Computed values

bcc Nb | MACE-MPA-0 (machine-learned potential) | volume 18.2 Å³/atom; vs expt.: volume 18.07 Å³/atom (diffraction)